Within r2SCAN, MnCrO3 (space group Pbcn) is found to have a density of 5.18 g/cm³ and a cohesive energy of 5.23 eV/atom.
Within PBE, lithium fluoride is found to have a volume of 8.5 Å³/atom. In the lab, it shows a volume of 8.17 Å³/atom (diffraction).
orthorhombic niobium iridium germanide (NbIrGe) (space group Pnma) was studied in r2SCAN, where its density equals 12.71 g/cm³, its cohesive energy equals 6.40 eV/atom and its states at Fermi level equals 0.20 per eV per atom.
tetragonal rubidium radium niobium oxide (RbRa2Nb3O10) (space group P4/mmm) was studied in HSE06, where its calculated band gap equals 2.93 eV.
GaAl3Sb2As2 (space group Pm) (+1% uniaxial strain along [010]) was studied in r2SCAN, where its energy relative to the unstrained cell equals 0.785 meV/atom and its uniaxial stress, positive in tension equals 0.976 GPa.
rhombohedral scandium zirconium carbide (Sc2ZrC2) (space group R-3m) was studied in PBEsol, where its product of λ and the phonons' mean square energy equals 362 meV² and its logarithmic mean energy of the phonons that couple equals 34.8 meV.
Ge3N2O3 (space group Cmc21) was studied in PBEsol, where its volume equals 10.9 Å³/atom.
Within r2SCAN, K2V3O8 (space group P1) is found to have an energy above competing phases of 54 meV/atom.